formula & symmetry & case & expt. & theory & remark & result \\
\hline
orthorhombic barium copper tin selenide & No. 40 & - & - & r²SCAN+rVV10 shifted to the HSE06 gap & - & zero-frequency electronic refractive index 2.79; electronic dielectric constant 7.79; refractive index n (λ = 589 nm) 3.41; optical anisotropy Δn in the long-wavelength limit 0.178; birefringence (λ = 589 nm) 0.451; direct optical absorption onset E$_{onset}$ at 1 μm⁻¹ 1.64 eV \\
tetragonal CoCu$_{3}$ & No. 139 & - & - & MACE-MPA-0 (machine-learned potential) & - & ΔH$_{f}$ 0.2 eV per atom \\
cubic MnGa$_{4}$ & No. 229 & - & - & r2SCAN & - & average interband ε$_{2}$ from 800 to 2500 nm 9.6; average C$_{abs}$/V of a small sphere in water (λ = 700–1350 nm) 4.2 μm² per μm³; average C$_{abs}$/V of a small sphere in water (λ = 400–700 nm) 7.1 μm² per μm³ \\
thortveitite-type scandium digermanate(110) & - & atoms: as cut & - & r2SCAN & - & surface semilocal IP 7.75 eV; surface electron affinity E$_{ea}$ calculated with a semilocal XC functional 2.68 eV \\
sulvanite Cu$_{3}$NbTe$_{4}$ & No. 215 & - & - & HSE06 & - & theoretical E$_{g}$ 1.6 eV \\
rhombohedral RbPt$_{2}$Se$_{3}$ & No. 166 & - & - & r²SCAN+rVV10 & - & hole effective mass m$_{h}$* in the (001) plane 1.4 m_0; m$_{h}$* (∥ c) 1.8 m_0 \\
CaB2O4 & Pbcn & holes & - & r²SCAN+SOC & - & Seebeck coefficient (1e+18 cm⁻³ doping, 900 K) 822 uV/K; Seebeck coefficient (1e+19 cm⁻³ doping, 900 K) 624 uV/K; Seebeck coefficient (1e+20 cm⁻³ doping, 900 K) 426 uV/K; Seebeck coefficient (1e+21 cm⁻³ doping, 900 K) 232 uV/K \\
monoclinic Tl$_{2}$TcBr$_{2}$F$_{4}$ & No. 12 & - & - & HSE06 & - & theoretical E$_{g}$ 2.9 eV \\
tetragonal Mn$_{3}$Co$_{4}$Al(112) & No. 139 & - & - & r2SCAN & - & E$_{vac}$ − E$_{F}$ 4.1 eV \\
trigonal BiAlTeO$_{6}$ & No. 149 & - & - & r²SCAN shifted to the HSE06 gap+SOC & - & n(E ⊥ c) at 589 nm 2.11; refractive index n in the crystallographic c direction at λ = 589 nm 2.15 \\
trigonal Li$_{3}$PrAs$_{2}$ & No. 164 & - & - & r2SCAN & - & closest Li–As contact distance 2.58 Å; first-neighbor distance r(Li–Li) 2.68 Å; closest Pr–As contact distance 3.08 Å \\
rhombohedral CaSn$_{2}$Ru(SO$_{4}$)$_{6}$ & No. 146 & - & - & HSEsol & - & net magnetic moment μ 0.0 μB/atom \\
chalcopyrite zinc silicon diarsenide & - & point defect As$_{\mathrm{Zn}}$ & - & HSE06 & - & charge-state transition level (2+/+) referenced to the VBM 0.24 eV; charge-state transition level (2+/+) under the CBM 1.52 eV; charge-state transition level (+/0) referenced to the VBM 1.20 eV; charge-state transition level (+/0) under the CBM 0.57 eV; charge-state transition level (0/-) referenced to the VBM 1.31 eV; charge-state transition level (0/-) under the CBM 0.46 eV \\
monoclinic SrSb$_{2}$ & No. 11 & mobile holes (h⁺) & - & r²SCAN+SOC & The undoped crystal's own electrons and holes change the coefficient by 10 μV/K or more up to 10¹⁹ per cm³ at 300 K, up to 10²⁰ at 600 K and up to 10²⁰ at 900 K, and the second set's often at heavier doping and lower temperature too. Those values, of which some even have their sign reversed, hang on the gap, and on giving electrons and holes the same relaxation time. r2SCAN usually makes a gap too narrow. HSE06 gives these bands a gap of 0.07 eV & Seebeck coefficient (1e+18 cm⁻³ doping, 300 K) 12 uV/K; Seebeck coefficient (1e+19 cm⁻³ doping, 300 K) 128 uV/K; Seebeck coefficient (1e+20 cm⁻³ doping, 300 K) 92 uV/K; Seebeck coefficient (1e+21 cm⁻³ doping, 300 K) 26 uV/K \\
orthorhombic Ba$_{2}$InSbSe$_{5}$ & No. 36 & point defect V$_{\mathrm{Sb}}$, at the chemical potential limit most favorable to the defect & - & r²SCAN+rVV10 with HSE06 band edges & By its imaginary polar vibration the perfect crystal would distort at 0 K, and these numbers are for the undistorted form & formation energy in the +1 charge state with the Fermi level at the valence band maximum 0.93 eV; formation energy in the -3 charge state with the Fermi level at the valence band maximum 2.53 eV \\
monoclinic Mn$_{3}$O$_{2}$F$_{4}$ & No. 14 & - & - & r²SCAN+U & - & ΔH$_{f}$ -2.5 eV per atom \\
cubic LiIn & No. 227 & - & bulk modulus 39 GPa (NaTl type) & B3LYP & - & incompressibility 32 GPa \\
orthorhombic Ba$_{3}$In$_{2}$MoO$_{9}$ & No. 71 & - & - & r2SCAN & - & r2SCAN band gap before spin-orbit correction 2.03 eV \\
La4Ti3O12 & P31c & - & La4Ti3O12 (R-3): band gap 3.9 eV (powder, diffuse reflectance) & r²SCANh & - & theoretical E$_{g}$ 4.3 eV \\
Pb2MnTeO6 & Fm-3m & - & - & r2SCAN & not the ground state & conduction-band effective mass 0.43 m_0 \\
triclinic ScNpO$_{4}$(OH)$_{2}$ & No. 2 & - & - & r2SCAN & - & E$_{CB2}$ − E$_{CB1}$ 0.55 eV; hole mass 2.4 m_0; hole DOS mass m$_{dh}$ 3.9 m_0; valence-band effective DOS at 300 K 1.9e+20 cm^-3; splitting of the top two valence bands 0.62 eV \\
monoclinic MnRh$_{3}$Sb$_{4}$ & No. 15 & - & - & r²SCAN+rVV10 & - & largest site-resolved magnetic moment 3.72 Bohr magnetons; μ_0M_s 0.26 T; magnitude of the spin polarisation of the Fermi-level density of states 10 %; energy of the lowest non-ferromagnetic order relative to the ferromagnetic state 4.9 meV per magnetic atom \\
Lu2CdS4 & Fd-3m & - & volume 23.41 Å³/atom (diffraction) & r²SCAN+rVV10 & - & volume 24 Å³/atom \\
hexagonal burnt lime & No. 194 & biaxially strained by -0.75% in the (0001) plane & - & r2SCAN & - & out-of-plane strain normal to (0001) 0.150 % \\